Calculated properties

Q: What does LDA give for SrTl2As2 (space group R-3m)?
A: The formation energy per atom is -0.47 eV atom⁻¹.

Q: What does r2SCAN give for ordered Hf0.25Zr0.75Co2 (space group R3m)?
A: The C11 is 286 GPa, the C12 is 117 GPa, the C13 is 108 GPa, the C33 is 294 GPa, the C44 is 73.8 GPa and the C14 is -13.2 GPa.

Task: estimate the r2SCAN result for Sr2ScRhO6 (space group Fm-3m).
Answer: bulk modulus B 165 GPa

Task: estimate the r2SCAN result for AgCa3Ga3Sn2 (space group P-62m).
Answer: imaginary dielectric function ε2 (interband only) at 3 eV 12 and imaginary dielectric function ε2 (interband only) at 5 eV 4.6

Task: estimate the r2SCAN result for Al3Ca3Ge2Pt (space group P-62m).
Answer: reflectivity at 450 nm 43 %, reflectivity at 550 nm 53 %, reflectivity at 633 nm 49 % and reflectivity at 650 nm 49 %

Task: estimate the r2SCAN result for Au2Ca2Pb (space group P4/mbm).
Answer: lightness (L*) 82, CIELAB a* 5, CIELAB b* 4 and C* (CIELAB color) 6

Task: estimate the r2SCAN result for a (110)-oriented NbO4Ru surface (space group I41md) (terminated by 2 O, with RuNb beneath).
Answer: vacuum work function 6.23 eV

Q: What does HSE03 give for C2GaW3 (space group P63/mmc)?
A: The calculated band-gap energy is 0.00 eV.

Q: What does r2SCAN give for LiAgHfCl6 (space group P-31c)?
A: The formation energy per atom is -1.80 eV atom⁻¹.

Task: estimate the r2SCAN result for H8LuN4Rb (space group C2/c).
Answer: dNN(N–H) 1.02 Å, dNN(Lu–N) 2.30 Å and dNN(Rb–N) 3.03 Å

Q: What does HSE06 give for Fe on Si's site in amorphous ZrSiO4 (mean over sites) (remark: this method failed its lab check; a learned potential made the glass)?
A: The (-/0) CTL above the VBM is 1.44 eV, the (-/0) CTL below the CBM is 4.12 eV, the (2-/-) CTL above the VBM is 3.73 eV and the (2-/-) CTL below the CBM is 1.84 eV.

Task: estimate the PBEsol result for Ge2Sc (space group Cmcm).
Answer: shear elastic modulus 64 GPa and Young modulus 155 GPa

Q: What does EAM (force field) give for Mo (+1.6% isotropic strain within the (111) plane)?
A: The average volume per atom is 15.9 Å^3/atom.
Measurements on unstrained Mo (Im-3m) find a volume of 15.59 Å³/atom (diffraction).

Q: What does r2SCAN give for CuZn15 (space group P-6m2)?
A: The dNN(Cu–Zn) is 2.64 Å and the shortest Zn–Zn bond length is 2.65 Å.

Q: What does r2SCAN give for Al8Pd2Zn (space group C2/m)?
A: The average volume per atom is 15.8 Å^3/atom.

Q: What does r2SCAN give for Al8Ca3 (space group Immm)?
A: The formation energy per atom is -0.25 eV atom⁻¹.

Q: What does r2SCAN+U give for Mo2O5 (space group P4/n)?
A: The average volume per atom is 13.7 Å^3/atom.

Q: What does r2SCAN give for AlGe3Ir3 (space group P41212) (temperature: 300)?
A: The c-axis κ_lat at 300 K from first-principles Boltzmann transport (r²SCAN) is 2.45 W/mK.

Q: What does r2SCAN give for Lu2TeSeH2 (space group P-6m2) (2 + 2 superlattice)?
A: The total (electronic + ionic) dielectric constant is 15.6.

Q: What does r2SCAN+rVV10 give for Na3ErCl6 (space group P21/c)?
A: The average volume per atom is 24.0 Å^3/atom.
In experiments on Na3ErCl6 (P21/c), the volume is 25.21 Å³/atom (diffraction).

Q: What does r2SCAN give for In9Ir4La11 (space group Cmmm)?
A: The formation energy per atom is -0.75 eV atom⁻¹.

Q: What does r2SCAN give for Fe2HfSb (space group Fm-3m)?
A: The density of electronic states at εF is 0.29 per eV per atom.

Q: What does r2SCAN+rVV10 give for zinc-blende BiIn?
A: The crystal density is 7.10 g/cm3, the cohesive energy Ec is 2.64 eV atom⁻¹ and the DOS at the Fermi level is 0.02 per eV per atom.

Q: What does r2SCAN+rVV10 give for Tl2MgTe2 (space group Ibam)?
A: The average electron effective mass is 0.34 mₑ.